DFT results

ZrSSe in P3m1 (+1% biaxial strain in the (0001) plane) was studied in HSE06+D3(BJ), where its calculated band-gap energy equals 1.43 eV. Measurements on unstrained ZrSSe (alloy, P-3m1) find a band gap of 1.32 eV (optical absorption).
Within PBE0, calcite-type magnesium carbonate is found to have a calculated band-gap energy of 7.97 eV.